Calculated properties

Nb4 V3 in No. 191 was studied in DFT (PBEsol), where its formation enthalpy equals 0.04 eV/atom.
Rb3MgH5 in I4/mcm was studied in r2SCAN meta-GGA, where its formation enthalpy equals -0.30 eV/atom.
Al3 Ca2 Rh1 in No. 194 was studied in DFT (PBEsol), where its formation enthalpy equals -0.57 eV/atom.
Within r2SCAN meta-GGA, Co2 N1 P2 Sr1 in No. 139 is found to have a formation enthalpy of -0.82 eV/atom.
Within DFT (PBEsol), Br2 Cl1 Tl3 in No. 71 is found to have a formation enthalpy of -0.91 eV/atom.
Al1 F1 O1 in No. 63 was studied in r2SCAN meta-GGA, where its formation enthalpy equals -3.47 eV/atom.
Within r2SCAN meta-GGA, BaIr2GaP in I4mm is found to have a formation enthalpy of -0.86 eV/atom.
Cu3Au-type Ni3In was studied in r2SCAN meta-GGA, where its formation enthalpy equals -0.04 eV/atom. As measured, Ni3In (P63/mmc) has a formation enthalpy of -46.93 kJ/mol (298.15 K, experimental value quoted from Schmid).
Within optB86b-vdW, As2 Pd5 Sn1 in No. 71 (remark: doubtful: it includes the strain energy of another functional's geometry) is found to have a formation enthalpy of -0.35 eV/atom.
Cu7 Rh1 in No. 225 was studied in PET-OMat-S (machine-learned potential), where its formation enthalpy equals 0.00 eV/atom.
HoRh2 in Fd-3m was studied in RPBE, where its formation enthalpy equals -0.74 eV/atom.
Within HSE06 hybrid DFT, In1 Na1 Te2 in No. 72 is found to have a formation enthalpy of -0.71 eV/atom.
Within WC, In3 La1 Sc2 in No. 123 is found to have a formation enthalpy of -0.50 eV/atom.
Within r2SCAN meta-GGA, Ga5 Ru6 Zr1 in No. 65 is found to have a formation enthalpy of -0.45 eV/atom.
Cr1 F6 In2 in No. 2 was studied in r²SCAN+U, where its formation enthalpy equals -2.58 eV/atom.
RhPt2Ga2 in P-3m1 was studied in DFT (PBEsol), where its formation enthalpy equals -0.54 eV/atom.
CaYAuAg in F-43m was studied in DFT (PBEsol), where its formation enthalpy equals -0.56 eV/atom.
Within r2SCAN meta-GGA, Ca3YO4 in C2/m is found to have a formation enthalpy of -3.15 eV/atom.
Ba2 O15 P5 Rb1 in No. 7 was studied in revPBE+D3, where its formation enthalpy equals -2.42 eV/atom.
Within DFT-LDA, cubic Rb2S is found to have a formation enthalpy of -1.10 eV/atom. Experiment gives Rb2S (Fm-3m) a formation enthalpy of -83.2 kcal/mol (298 K).
F6 In1 Li1 Tl1 in No. 149 was studied in r2SCAN meta-GGA, where its formation enthalpy equals -2.54 eV/atom.
Within DFT (PBEsol), As1 Ba4 Br1 Se2 in No. 10 is found to have a formation enthalpy of -1.85 eV/atom.
Bi3 Ge1 Hg2 P1 Sn1 in No. 1 was studied in PET-MAD-S 1.6 (machine-learned potential), where its formation enthalpy equals 0.13 eV/atom.
C7H10Al3FNO12P3 in No. 2 was studied in r²SCAN+rVV10, where its formation enthalpy equals -1.54 eV/atom.